Calculated properties

Task: estimate the HSE06 result for BaZnF6 [R-3m].
Answer: theoretical band gap 1.86 eV

Q: What does HSEsol give for Fr2AgInF6 [Fm-3m]?
A: The theoretical band gap is 4.00 eV.

Q: What does HSE06 give for FrLi2P [Pmmn]?
A: The theoretical band gap is 1.17 eV.

Q: What does HSEsol give for L12 TiPd3?
A: The theoretical band gap is 0.00 eV.

Q: What does HSE06+D3 give for EuCdGeSe4 [Ama2]?
A: The theoretical band gap is 1.58 eV.
In experiments on EuCdGeSe4 (Ama2), the band gap is 2.25 eV.

Task: estimate the r²SCAN+D3(BJ)-ATM result for alpha-Ga2O3 [R-3c] (-3.6% biaxial strain in the (10-10) plane).
Answer: theoretical band gap 3.82 eV
Measurements on unstrained Ga2O3 (α, corundum, R-3c) find a band gap of 5.1 eV.

Task: estimate the HSE06 result for Zn3In2O6 [P21/m].
Answer: theoretical band gap 2.41 eV
Experimentally, Zn3In2O6 (lamellar, wurtzite-type ZnO slabs interspersed with InO3 lamella, R-3m) has a band gap of 2.6 eV.

Task: estimate the HSE06 result for Na2Cu5Si4O14 [P-1].
Answer: theoretical band gap 4.04 eV

Task: estimate the HSE06 result for the (11-20) surface of Ba2AuN [R-3m] (18.0 Å film).
Answer: theoretical band gap 1.12 eV

Q: What does PBEsol give for ZrAs2O6F2 [P-3m1] (in the ZrP2O6F2 lattice)?
A: The theoretical band gap is 4.23 eV.

Task: estimate the r²SCAN+rVV10 result for Cs3CeAc3Se8 [R-3m].
Answer: theoretical band gap 1.21 eV

Q: What does HSE06 give for ZnWF6 [R-3]?
A: The theoretical band gap is 2.07 eV.